Simulation summary

- monoclinic ThI2Cl2 (C2/m, monoclinic): r2SCAN+rVV10 m_e* at 14° from a 4.7 m_e, conduction-band effective mass along b 6.9 m_e, m_e* (14° from c*) 8.8 m_e
- tetragonal NaSr2CmTi4O12 (P-42m, tetragonal): DFT (r2SCAN) Cm-site μ_spin magnitude (incl. SO coupling) 6.34 μ_B, total spin mag. moment incl. SO coupling 6.83 μB per formula unit
- monoclinic Ba2MgGa2P4 (C2/m, monoclinic): DFT (r2SCAN) E_above_hull 72 meV atom⁻¹, crystal binding energy relative to isolated atoms 3.66 eV/atom, density ρ 4.36 g/cm3
- h-boron nitride (P6_3/mmc, hexagonal), +3.6% uniaxial strain along [1-100], other dimensions held: DFT (LDA) theoretical electronic band gap 3.81 eV [observed: unstrained BN (h-BN, P63/mmc): band gap = 5.9 eV (approximate)]
- cubic Bi2Ir2O7 (bismuth iridate) (Fd-3m, cubic), +1.6% uniaxial strain along [111]: DFT (PBEsol) DOS near E_F (about ±0.4 eV) 0.343 states/eV per atom, energy relative to the unstrained structure 2.192 meV atom⁻¹, uniaxial stress (tension positive) 3.766 GPa
- monoclinic Y2Sc4Si6O21 (C2/m, monoclinic): r2SCAN, Reuss's bound at 300 K r2SCAN Reuss-averaged bulk modulus at 300 K 157.5 GPa
- antiperovskite Y3AlC: DFT (r2SCAN) bulk modulus K 84 GPa
- tetragonal Ti2Nb2C3 (I4/mmm, tetragonal): LAK DOS near E_F (about ±0.2 eV) 0.549 states/eV per atom
- monoclinic Sr6SeS5 (C2/m, monoclinic), La at the Sr position, site 4i at 0.25 0 0.75: r2SCAN+rVV10 with HSE06 band edges (+/0) charge transition level above the VBM 3.30 eV, (+/0) charge transition level below the CBM 0.05 eV
- hexagonal U2Co3Si (P6_3/mmc, hexagonal): DFT (r2SCAN) formation energy from the elements -0.39 eV/atom
- tetragonal BiTh2N2 (I4/mmm, tetragonal): DFT (r2SCAN) absolute value of eQV_zz/h at the thorium nucleus 1766 MHz, highest Th NQR frequency 530 MHz, EFG V_zz (N) 0.51 ×10²¹ V/m², quadrupole asymmetry parameter for nitrogen 0.00, absolute value of eQV_zz/h at the nitrogen nucleus 0.253 MHz, highest N NQR frequency 0.190 MHz
- orthorhombic Ho2TeSe2 (Fddd, orthorhombic), neutral missing Se atom, Se-rich: r2SCAN+rVV10 E_form 4.72 eV
- orthorhombic SBr (Aea2, orthorhombic), at 6 GPa: HSE06+BSE lowest direct exciton binding energy 0.396 eV, lowest bright exciton energy 2.560 eV
- orthorhombic calcium titanium trioxide: DFT (r2SCAN) bulk modulus K 191 GPa [observed: bulk modulus = 175 GPa (ultrasonic interferometry)]
- orthorhombic CaCuGa4(010) (Cmcm, orthorhombic): DFT (r2SCAN) vacuum work function 4.24 eV
- triclinic C17H13NO (P-1, triclinic): r2SCAN + spin-orbit coupling valence-band spin splitting 0.00 meV, valence-band spin-splitting strength α_v 0.00 eV Å, conduction-electron spin splitting 0.00 meV, spin-splitting coefficient α for conduction electrons 0.00 eV Å